## BeCdSSe [P3m1]
PET-OMat-S (machine-learned potential) results
GH: 26.69 GPa
polycrystalline Young's modulus (Hill): 69.58 GPa
c11: 87.46 GPa
c12: 37.99 GPa
c13: 37.20 GPa
c33: 143.1 GPa

## Al3Co2Si3 [I-4m2]
r2SCAN meta-GGA results
calculated density: 4.00 g/cm3
atomization energy per atom: 4.52 eV atom⁻¹
electronic DOS g(EF): 0.47 per eV per atom

## gamma-magnesium orthosilicate
r2SCAN meta-GGA results
net magnetic moment μ: 0.00 μB/atom

## AgReO4 [I41/amd]
HSE06 hybrid DFT results
calculated smallest direct band-gap energy Eg,dir: 4.40 eV

## LuRh2U [Fm-3m]
r2SCAN meta-GGA results
largest atomic magnetic moment: 2.13 Bohr magnetons
spontaneous magnetization: 0.33 T
unsigned degree of spin polarisation at EF: 52 %
energy by which FM order is favored over the best competing order: 12.5 meV per magnetic atom

## bismuth sulfide, freestanding sheet
DFT (PBE) results
ionization potential: 5.87 eV

## AsB2N [P-4m2], -1% biaxial strain in the (001) plane
PET-OMat-S (machine-learned potential) results
strain energy per atom: 2.357 meV atom⁻¹
average in-plane stress (tensile positive): -3.599 GPa

## K2CuHgI5 [Cc]
r2SCAN+rVV10 results
calculated density: 4.64 g/cm3
energy above the lowest-energy combination of other phases: 19 meV atom⁻¹
atomization energy per atom: 2.44 eV atom⁻¹

## AlBN2 [Cm], +1% biaxial strain in the (001) plane
rev-vdW-DF2 results
atomic volume: 9.3 A^3/atom

## aluminum nitride, +0.5% biaxial strain in the (10-10) plane
PET-MAD-S 1.6 (machine-learned potential) results
atomic volume: 10.5 A^3/atom
lab value: unstrained AlN (P63mc): volume = 10.43 Å³/atom (diffraction)

## SiC [P3m1]
DFT (PBEsol) results
calculated VBM–CBM gap: 1.63 eV
lab value: SiC (4H, P63mc): band gap = 3.26 eV (indirect)

## indium monoselenide, freestanding sheet, two layers, parallel, Se over a hollow
HSE06 hybrid DFT results
calculated minimum direct energy gap: 1.843 eV

## Al2GaLi3O6 [C2/m]
r2SCAN meta-GGA results
atomic volume: 8.3 A^3/atom

## CoO3Sr2 [C2/m], transition: Curie
r2SCAN linear response results
TC^MFA (linear response): 304 K
Weiss temperature from linear-response exchange parameters: 172 K
width of the magnon spectrum calculated by linear response: 215 meV
linear-response spin-wave stiffness constant: 42 meV Å²

## La6Ni6P17 [I-43m]
r2SCAN meta-GGA results
calculated density: 5.37 g/cm3
energy above the lowest-energy combination of other phases: -23 meV atom⁻¹
atomization energy per atom: 4.80 eV atom⁻¹
electronic DOS g(EF): 0.21 per eV per atom

## Cu3Ga4AlO12 [R3]
r2SCAN meta-GGA results
calculated density: 6.05 g/cm3
atomization energy per atom: 4.66 eV atom⁻¹